crystal	symmetry	case	theory	remark	computed band gap [eV]	lab value
cesium rubidium neptunium chloride (Cs₂RbNpCl₆)	P2₁/c, #14	-	hybrid DFT (HSE06)	-	3.82	-
BN2H7	Pbcn	-	r2SCAN+rVV10	-	6.18	-
Tl3Cu2Cl4F2	I4/mmm	-	hybrid DFT (HSE06)	-	0.00	-
intermetallic GdYIn₂Al₄	P4/mmm, #123	-	HSE12s	-	0.00	-
intermetallic TiZnGa	P6₃/mmc, #194	-	r2SCAN+D3(BJ)	-	0.00	-
cerium thulium sulfide (CeTm₃S₆)	P2₁/m, #11	-	hybrid DFT (HSE06)	4f levels left out	1.81	-
intermetallic WRh₇	Fm3̄m, #225	-	DFT (r2SCAN)	-	0.00	-
manganese indium fluoride (MnInF₃)	Ama2, #40	-	hybrid DFT (HSE06)	-	3.04	-
calcium zinc oxysulfide (CaZnOS)	P6₃mc, #186	under uniaxial strain of +1.5% in the [112̄0] direction	hybrid DFT (HSE06)	-	4.00	unstrained CaZnOS (P63mc): band gap = 4.27 eV (powder, diffuse reflectance)
ordered In₀.₅Al₀.₅Sb₀.₂₅As₀.₇₅	Cm, #8	-	hybrid DFT (HSE06)	-	1.05	-
C₁₁H₁₂ClN	P2₁, #4	-	hybrid DFT (HSE06)	-	3.80	-
ilmenite sodium niobate	-	-	hybrid DFT (HSE06)	-	5.76	NaNbO3 (perovskite, Pbcm): band gap = 3.3 eV
TlSe-type In₀.₅Ga₀.₅Te	-	(1 0 0) face, 8.3 Å thin film	hybrid DFT (HSE06)	-	0.82	-
tantalum tungsten oxide (Ta₁₂WO₃₃)	C2, #5	-	r2SCAN+rVV10	-	2.78	-
chromium germanide (Cr₃Ge)	P6₃/mmc, #194	-	TASK	-	0.00	Cr3Ge (A15, Pm-3n): band gap = 0 eV (a metal, no gap)
LaBi3O4Cl4	Amm2	-	hybrid DFT (HSE06)	-	3.66	-
cadmium chloride (CdCl₂)	R3̄m, #166	structure relaxed with r2SCAN+rVV10	LC-ωPBE	-	10.34	band gap = 6.4 eV (single crystal, near-normal-incidence reflectance)
CuGaGeS₄	I4̄, #82	-	r2SCAN+rVV10	-	1.98	-
aluminum molybdenum oxide (Al₂MoO₆)	P4₂/mnm, #136	-	GW (G₀W₀@r2SCAN)	-	2.40	-
potassium selenide (K₃Se₅)	P1, #1	-	hybrid DFT (HSE06)	-	1.63	-
Sr₂MnGeSe₅	Cmc2₁, #36	-	hybrid DFT (HSE06)	-	0.00	-
Na5PuO6	C2/m	-	DFT (r2SCAN)	-	2.16	-
NaAgCd2In2S6	Pm	1 + 1 superlattice	hybrid DFT (HSE06)	-	1.48	-
intermetallic Pd₂In₃	P3̄m1, #164	under uniaxial strain of +2% in the [112̄0] direction	HISS	-	0.00	-